## Fm-3m Ag(100) on Ima2 Ba2In2O5(100)
r²SCAN+rVV10 results
minimum distance across the interface d_min: 2.06 Å
dipole-induced potential shift at the interface: -0.38 eV

## C10H6S2 [P-1]
rVV10 results
average volume per atom: 11.1 A^3/atom
experimental value: volume 11.80 Å³/atom (298 K, diffraction)